Simulation summary

| formula | space group | theory | result | measured |
|---|---|---|---|---|
| Na2HfF6 | P21/c | r²SCAN | net magnetic moment μ 0.00 μ_B/atom | - |
| LaTe2 | P21/c | r2SCAN+rVV10 | volume per atom 32.0 Å^3/atom | LaTe2 (P4/nmm): volume = 31.74 Å³/atom (diffraction) |